Compound, Space group, System, Functional, Remark, Highest zone-center phonon [cm⁻¹], measured
Ga3Al3TeSe2S3, P31m, -2% biaxial strain in the (0001) plane, r2SCAN+D3(BJ), without LO-TO splitting, 443, -
Sn2Ta2O7, Fd-3m, -, r²SCAN, has imaginary modes; without LO-TO splitting, 863, -
Ba2SrS3, P-3m1, -, r2SCAN+rVV10, without LO-TO splitting, 252, -
CsAcSeTe, R3m, "ε_[0001] = -1.6%, uniaxial", r²SCAN, without LO-TO splitting, 129, -
Ta3Nb4Rh6, R-3m, -, PET-OMat-S (machine-learned potential), without LO-TO splitting, 312, -
InGaSe2, P3m1, under +3% shear between [11-20] and [0001], HSE06+D3, without LO-TO splitting, 272, -
Ba2Ir2Al7Sn, P2/m, -, MACE-MPA-0 (machine-learned potential), without LO-TO splitting, 439, -
HfIr, P4/mmm, -, vdW-DF3-opt1, without LO-TO splitting, 136, -
Rb2LiMnH6, P-3m1, -, GGA-PBEsol, without LO-TO splitting, 1596, -
TaMo5, P2/m, "ε_[100] = -1%, uniaxial", EAM (force field), without LO-TO splitting, 271, -
L12 Ni3Ge, -, biaxially strained by -1.5% in the (111) plane, GGA-PBEsol, without LO-TO splitting, 319, -
Mg3ZnO4, C2/m, -, GGA-PBEsol, without LO-TO splitting, 550, -
LaAg2SbO2Se2, P4mm, -, GGA-PBEsol, without LO-TO splitting, 411, -
NaSr2TlCl6, R3, -, PET-OMAD-S (machine-learned potential), without LO-TO splitting, 225, -
wurtzite BAs, P63mc, -, HSEsol, without LO-TO splitting, 733, "BAs (zinc blende, F-43m): highest zone-centre phonon = 697.7 cm⁻¹ (single crystal, Raman spectroscopy)"
Y3PdAl3Si2, P-62m, -, PET-OMat-S (machine-learned potential), without LO-TO splitting, 311, -
SrGdAgS3, C2/m, -, r²SCAN, has imaginary modes; without LO-TO splitting, 294, -
kieserite (MgSO4·H2O), -, -, r²SCAN, without LO-TO splitting, 3326, "highest zone-centre phonon = 3367 cm⁻¹ (powder, 295 K, FTIR transmission in KBr)"
CaBiGaB2O7, Cmm2, -, r²SCAN, without LO-TO splitting, 1093, -
ZnMoO4, I41/a, at 4 GPa, r²SCAN, without LO-TO splitting, 872, "ZnMoO4 (P2/c) at ambient pressure: highest zone-centre phonon = 878 cm⁻¹ (powder, FT-Raman)"
CsAs3O8, C2/c, -, r²SCAN, without LO-TO splitting, 874, -
chalcopyrite CuGaS2, I-42d, -, r²SCAN, without LO-TO splitting, 361, "highest zone-centre phonon = 372 cm⁻¹ (chalcopyrite, Raman spectroscopy)"
PtSeSO8, Cm, biaxially strained by -1.6% in the (010) plane, rVV10, without LO-TO splitting, 1258, -
HgZn3Te4, Pmn21, -, r2SCAN+rVV10, without LO-TO splitting, 188, -